First-principles data

Calculations on rutile germanium(IV) oxide (P4_2/mnm, no. 136) ((001)-plane biaxial strain: +1.5%) with DFT-PBEsol yield a lattice constant a of 4.497 Å, a lattice constant c of 2.860 Å, a density of 6.008 g/cm³, a mean distance to the nearest neighbour of 1.882 Å, a shortest distance from Ge to its first shell of neighbours of 1.882 Å and a longest distance from Ge to its first shell of neighbours of 1.956 Å. Measurements on unstrained GeO2 (tetragonal, P42/mnm) find a = 4.396, c = 2.863 Å and a density of 6.229 g/cm³.
Calculations on full-Heusler LiIrGa2 (at p = 6 GPa) with DFT-PBEsol yield a lattice constant a of 5.939 Å, a density of 10.74 g/cm³, a mean distance to the nearest neighbour of 2.572 Å, a shortest distance from Ga to its first shell of neighbours of 2.572 Å, a longest distance from Ga to its first shell of neighbours of 2.572 Å and a change in volume of -3.804 %. Experimentally, LiIrGa2 (Fm-3m) at ambient pressure has a = 6.004 Å (diffraction).
Calculations on FeAl6 (Cmcm, no. 63) with DFT-PBEsol yield a lattice constant a of 7.383 Å, a lattice constant b of 6.435 Å and a lattice constant c of 8.732 Å. Experiment gives it a = 7.437 Å (diffraction, on the paper's own axes).
With DFT-PBEsol, we obtain for δ′-NbN (P63/mmc) a lattice constant a of 2.959 Å, a lattice constant c of 5.506 Å, a density of 8.505 g/cm³, a mean distance to the nearest neighbour of 2.194 Å, a shortest distance from Nb to its first shell of neighbours of 2.194 Å and a longest distance from Nb to its first shell of neighbours of 2.194 Å. Experimentally, it has a = 2.967, c = 5.538 Å (B8_1). Experimentally, NbN (fcc, Fm-3m) has a density of 8.47 g/cm³.
With DFT-PBEsol, we obtain for zinc-blende gallium monoarsenide ((111)-plane biaxial strain: -4.5%) a lattice constant a of 5.539 Å, a density of 5.673 g/cm³, a mean distance to the nearest neighbour of 2.386 Å, a shortest distance from Ga to its first shell of neighbours of 2.386 Å and a longest distance from Ga to its first shell of neighbours of 2.438 Å. Experiment gives unstrained GaAs (cubic zinc blende, F-43m) a = 5.653 Å (XRD peak at bulk reference position). Experiment gives unstrained GaAs (zincblende, F-43m) a density of 5.317 g/cm³.
With DFT-PBEsol, we obtain for NbMo3 (P4/mmm, no. 123) a lattice constant a of 4.470 Å, a lattice constant c of 3.162 Å, a density of 10.01 g/cm³ and a mean distance to the nearest neighbour of 2.738 Å.
Calculations on 2H-aluminium nitride (uniaxially strained by +3% along [1-100]) with DFT-PBEsol yield a lattice constant a of 3.178 Å, a lattice constant c of 4.948 Å, a density of 3.207 g/cm³, a mean distance to the nearest neighbour of 1.900 Å, a shortest distance from Al to its first shell of neighbours of 1.900 Å and a longest distance from Al to its first shell of neighbours of 1.913 Å. In experiments on unstrained AlN (P63mc), the density is 3.28 g/cm³ (substrate ceramic). In experiments on unstrained AlN (wurtzite, P63mc), a = 3.11, c = 4.98 Å.
With r2SCAN+D3(BJ), we obtain for a P(S) center (site 3 of 4) in NbMoS4 (Cm, no. 8) (1 out of 24) a lattice constant a of 12.09 Å, a lattice constant b of 3.264 Å, a lattice constant c of 5.666 Å, a mean distance from the doped site to its 3 nearest neighbours of 2.423 Å and a change in volume per atom of -0.330 %.
With DFT-PBEsol, we obtain for antifluorite Li2Se (Fm-3m) (-2% uniaxial strain along [111]) a lattice constant a of 5.929 Å, a density of 2.960 g/cm³, a mean distance to the nearest neighbour of 2.540 Å, a shortest distance from Se to its first shell of neighbours of 2.540 Å, a longest distance from Se to its first shell of neighbours of 2.577 Å and a mean transverse strain of 0.384 %. Experimentally, unstrained Li2Se (Fm-3m) has a density of 2.91 g/cm³. Experimentally, unstrained Li2Se (antifluorite, Fm-3m) has a = 6.002 Å.
With DFT-PBEsol, we obtain for nickeline (NiAs) (P63/mmc) a lattice constant a of 3.601 Å, a lattice constant c of 4.946 Å, a density of 7.989 g/cm³, a mean distance to the nearest neighbour of 2.419 Å, a shortest distance from As to its first shell of neighbours of 2.419 Å and a longest distance from As to its first shell of neighbours of 2.419 Å. Experiment gives NiAs (P63/mmc) a = 3.6, c = 5.01 Å (NiAs type) and a density of 7.8 g/cm³ (nickeline, printed as specific gravity).
With DFT-r2SCAN, we obtain for stannite copper cadmium germanium selenide (I-42m, no. 121) a lattice constant a of 5.777 Å and a lattice constant c of 11.09 Å. In experiments on Cu2CdGeSe4 (I-42m), a = 5.749, c = 11.056 Å (stannite, 300 K).
With DFT-PBEsol, we obtain for AgIn (P3m1, no. 156) a lattice constant a of 3.118 Å, a lattice constant c of 9.671 Å, a density of 9.081 g/cm³ and a mean distance to the nearest neighbour of 2.895 Å.
With DFT-PBE, we obtain for InGaP2 (R3m) (+2% biaxial strain in the (0001) plane) a lattice constant a of 4.134 Å, a lattice constant c of 39.51 Å, a density of 4.201 g/cm³, a mean distance to the nearest neighbour of 2.462 Å, a shortest distance from In to its first shell of neighbours of 2.551 Å and a longest distance from In to its first shell of neighbours of 2.580 Å.
With PBE+D3(BJ), we obtain for Hf3V2Se10 (P-3m1, no. 164) a lattice constant a of 3.599 Å, a lattice constant c of 29.53 Å, a density of 7.155 g/cm³ and a mean distance to the nearest neighbour of 2.602 Å.
Calculations on CsCl-type TiRu (at p = 4.5 GPa) with DFT-PBEsol yield a lattice constant a of 3.027 Å, a density of 8.913 g/cm³, a mean distance to the nearest neighbour of 2.622 Å, a shortest distance from Ti to its first shell of neighbours of 2.622 Å, a longest distance from Ti to its first shell of neighbours of 2.622 Å and a change in volume of -1.835 %. In experiments on TiRu (CsCl type, Pm-3m) at ambient pressure, a = 3.06 Å.
With DFT-PBEsol, we obtain for HfSiS (P4/nmm) a lattice constant a of 3.498 Å, a lattice constant c of 7.920 Å, a density of 8.177 g/cm³ and a mean distance to the nearest neighbour of 2.574 Å. In experiments on it, a = 3.52, c = 8 Å (tetragonal PbFCl type).